## SrCuPaS4 (space group P21/m)
r2SCAN meta-GGA results
ΔH_f: -1.7 eV/atom

## GdRh2 (space group Fd-3m)
DFT-LDA results
ΔH_f: -0.7 eV/atom
expt.: formation enthalpy = -196.2 kJ/mol (powder, direct synthesis calorimetry)